{"formula": "diamond cubic Si", "sg": "Fd-3m", "case": "at 4 GPa", "xc": "PBEsol", "remark": "doubtful", "coefficient of linear expansion at 300 K averaged over the three principal axes [×10⁻⁶ K⁻¹]": 1.033, "measured": "Si (diamond, Fd-3m) at ambient pressure: linear thermal expansion coefficient 2.5 10⁻⁶/K (300 K)"}
{"formula": "perovskite KZnF3", "sg": "Pm-3m", "case": "at 12 GPa", "xc": "PBE0@PBE", "calculated VBM–CBM gap [eV]": 7.6}
{"formula": "tetragonal SrCs2ICl3", "sg": "P4/nmm", "xc": "r2SCAN+rVV10", "density ρ [g/cm^3]": 3.41, "signed distance to the hull of all other phases (positive above) [meV per atom]": 37, "cohesion energy [eV atom⁻¹]": 3.69}
{"formula": "tetragonal FeBeK2F6", "sg": "I4/mmm", "xc": "r2SCAN+U", "magnetization M [μB/atom]": 0.0}
{"formula": "C36 MgNi2", "sg": "P63/mmc", "xc": "r2SCAN", "density ρ [g/cm^3]": 6.13, "signed distance to the hull of all other phases (positive above) [meV per atom]": -67, "cohesion energy [eV atom⁻¹]": 3.84, "DOS at the Fermi level [per eV per atom]": 0.75}
{"formula": "NbSSe", "case": "sheet, two layers, parallel, Se over Nb", "xc": "PBE+D3(BJ)", "mean density of states in a window of roughly ±0.2 eV centred on EF [states/eV per atom]": 0.874, "bilayer E_bind per unit area [J/m²]": 0.542}
{"formula": "Heusler LiNi2Ge", "sg": "Fm-3m", "xc": "r2SCAN", "highest Γ-point phonon frequency without LO–TO splitting [cm-1]": 468, "minimum optical vibrational frequency [cm-1]": 172, "RMS phonon frequency [cm-1]": 275}
{"formula": "CaCu2SiS4", "sg": "I-42m", "xc": "r2SCAN", "formation energy [eV atom⁻¹]": -1.0}
{"formula": "monoclinic SnTaSe4", "sg": "P2/m", "case": "2D sheet, 1 layer", "xc": "PET-OMat-S (machine-learned potential)", "remark": "doubtful: it includes the strain energy of another functional's geometry", "cleavage energy Ecl [J/m²]": -0.1}
{"formula": "tetragonal Mn2MgTe3", "sg": "P4/nmm", "xc": "r2SCAN+rVV10", "largest local moment [μB]": 4.26, "saturation magnetization [T]": 0.00, "ferromagnetic stabilization energy relative to the lowest competing magnetic order [meV per magnetic atom]": -300}
{"formula": "V2O5", "sg": "Pnma", "xc": "r2SCAN+rVV10", "density ρ [g/cm^3]": 3.49, "signed distance to the hull of all other phases (positive above) [meV per atom]": 26, "cohesion energy [eV atom⁻¹]": 5.93, "measured": "V2O5 (Pmmn): cohesive energy 5.6292 eV per atom (0 K); V2O5 (rhombic, Pmmn): density 3.357 g/cm³ (291 K)"}
{"formula": "Na2LiNbO4", "sg": "P2/c", "xc": "r2SCAN", "total (electronic + ionic) dielectric constant": 15}
{"formula": "tetragonal ZnCd3Se4", "sg": "I-42m", "xc": "r2SCAN+rVV10", "mean atomic volume [A^3/atom]": 27}
{"formula": "CaLuAlO4", "sg": "I4mm", "xc": "r2SCAN", "density ρ [g/cm^3]": 6.65, "signed distance to the hull of all other phases (positive above) [meV per atom]": 48, "cohesion energy [eV atom⁻¹]": 6.51}
{"formula": "NaInO2", "sg": "R-3m", "case": "+2.4% biaxial strain in the (0001) plane", "xc": "PBEsol", "polycrystalline shear wave velocity [km s⁻¹]": 3.125, "Debye temperature ΘD from the average sound velocity [K]": 440.9}
{"formula": "rhombohedral Tc2MnCaO6", "sg": "R3", "xc": "HSE06", "magnetization M [μB/atom]": 0.1}
{"formula": "tetragonal HfTiC2", "sg": "P4/mmm", "xc": "r2SCAN", "bulk modulus K [GPa]": 247}
{"formula": "orthorhombic Ti2SeS2", "sg": "Immm", "case": "double counting: fixed, kelvin: 600", "xc": "PBEsol+DMFT at 600 K with a fixed double counting, paramagnetic", "DMFT gap in the paramagnetic phase [eV]": 0.0, "DMFT mass enhancement": 1.3, "Sommerfeld coefficient γ per formula unit from DMFT [mJ/(mol K²)]": 9.8, "largest persistent on-site moment along one axis in the paramagnetic DMFT solution [μB]": 0.2, "largest single-axis instantaneous local moment from dynamical mean-field theory [μB]": 1.56}
{"formula": "tetragonal CdHgSe2", "sg": "P-4m2", "xc": "r2SCAN+rVV10", "density ρ [g/cm^3]": 6.81, "signed distance to the hull of all other phases (positive above) [meV per atom]": 17, "cohesion energy [eV atom⁻¹]": 2.34}
{"formula": "orthorhombic Fe4MnCrAs2", "sg": "Amm2", "xc": "r2SCAN", "density ρ [g/cm^3]": 7.14, "cohesion energy [eV atom⁻¹]": 4.06, "DOS at the Fermi level [per eV per atom]": 0.447}
{"formula": "orthorhombic MoWTe4", "sg": "Pmn2_1", "case": "2D sheet, 1 layer", "xc": "r2SCAN", "mean density of states in a window of roughly ±0.2 eV centred on EF [states/eV per atom]": 0.159}
{"formula": "Cs2TlBi", "sg": "Fm-3m", "xc": "PBE", "formation energy [eV atom⁻¹]": -0.1}
{"formula": "double perovskite InAgCs2F6", "xc": "r2SCAN", "density ρ [g/cm^3]": 5.39, "signed distance to the hull of all other phases (positive above) [meV per atom]": -24, "cohesion energy [eV atom⁻¹]": 3.83}
{"formula": "hexagonal PtIr3", "sg": "P-6m2", "xc": "PBEsol", "lowest q = 0 optical phonon frequency ν_opt (minus sign if imaginary) [cm-1]": 64.06, "phonon contribution to the basal-plane electrical resistivity at 300 K [μΩ cm]": 15.99, "phonon-limited electrical resistivity ρc at 300 K [μΩ cm]": 14.71, "EPC constant λ": 0.705, "electronic mean free path ℓ at 300 K [nm]": 3.316}
{"formula": "trigonal V2BaH2", "sg": "P-3m1", "xc": "MACE-MPA-0 (machine-learned potential)", "lowest q = 0 optical phonon frequency ν_opt (minus sign if imaginary) [cm-1]": 73.44}
{"formula": "2H-silicon carbide", "case": "+2.4% uniaxial strain along [0001]", "xc": "GFN1-xTB (tight binding)", "strain-induced change in total energy [meV per atom]": 8.704, "axial stress under uniaxial loading (tensile positive) [GPa]": 10.19}
{"formula": "SrGaSnH", "sg": "P3m1", "xc": "PBE+D3(BJ)", "calculated Eg^dir [eV]": 0.545}
{"formula": "CuMnCl4", "sg": "P21/c", "xc": "a study of an altermagnet's splitting in HSE06 (with r2SCAN+rVV10's k-mesh correction)", "remark": "from a coarse k-mesh", "average altermagnetic spin splitting (HSE06) [eV]": 0.065}
{"formula": "ilmenite sodium bismuthate", "sg": "R-3", "xc": "PW91", "mean atomic volume [A^3/atom]": 16, "measured": "volume 14.31 Å³/atom (diffraction)"}
{"formula": "monoclinic NaKSO4", "sg": "Cc", "xc": "r2SCAN", "mean atomic volume [A^3/atom]": 16, "measured": "NaKSO4 (P3m1): volume 13.96 Å³/atom (diffraction)"}
{"formula": "RbCaFe4As4", "sg": "P4/mmm", "case": "double counting: fixed, kelvin: 600", "xc": "PBEsol+DMFT at 600 K with a fixed double counting, paramagnetic", "DMFT gap in the paramagnetic phase [eV]": 0.0, "DMFT mass enhancement": 3.1, "Sommerfeld coefficient γ per formula unit from DMFT [mJ/(mol K²)]": 71.0, "largest persistent on-site moment along one axis in the paramagnetic DMFT solution [μB]": 1.4, "largest single-axis instantaneous local moment from dynamical mean-field theory [μB]": 2.21, "measured": "RbCaFe4As4 (P4/mmm): band gap 0 eV (a metal, no gap)"}
{"formula": "orthorhombic Li2KF3", "sg": "Cmc2_1", "xc": "DD-r2SCANH", "calculated VBM–CBM gap [eV]": 13.2}